NiWSe4 in P2/c / rMGGAC / calculated bandgap energy 0.00 eV
Zn3BeS4 in I-42m / DD-RSH-CAM with spin-orbit coupling / calculated bandgap energy 4.65 eV
monoclinic SmNbO4 / RPBE (remark: 4f levels left out) / calculated bandgap energy 4.00 eV [lab value: band gap = 4.95 eV (monoclinic fergusonite, powder, UV-vis diffuse reflectance)]
CeCuPb in P6_3/mmc / LDA+U / calculated bandgap energy 0.00 eV